Computed values

Q: What does PET-OMAD-S (machine-learned potential) give for trigonal Cd₂SrO₃ in No. 164?
A: The lowest ω_opt(Γ) (< 0 if imaginary) is 79.09 cm⁻¹, the average linear thermal expansion coefficient at 300 K is 15.63 ×10⁻⁶ K⁻¹, the linear thermal expansion coefficient perpendicular to the c axis at 300 K is 12.98 ×10⁻⁶ K⁻¹, the CTE ∥ c at 300 K is 20.94 ×10⁻⁶ K⁻¹, the Gruneisen gamma at 300 K is 2.052 and the CP(T = 300 K) is 138.12 J/(mol K).

Q: What does DFT (r2SCAN) give for tetragonal Al₂Ru in No. 123?
A: The lowest ω_opt(Γ) (< 0 if imaginary) is 127.8 cm⁻¹, the average linear thermal expansion coefficient at 300 K is 8.384 ×10⁻⁶ K⁻¹, the Gruneisen gamma at 300 K is 1.671, the CP(T = 300 K) is 66.18 J/(mol K) and the S(298.15 K) is 68.67 J/(mol K).
When Al2Ru (orthorhombic TiSi2 type, Fddd) is measured, the heat capacity is 62.01 J/(mol K) (ceramic, 300 K, laser flash).